Calculated properties

formula; space group; method; V/N [Å³ per atom]; experiment
SiSe2; P-4m2; r²SCAN+rVV10; 24.8; SiSe2 (Ibam): volume 28.28 Å³/atom (diffraction)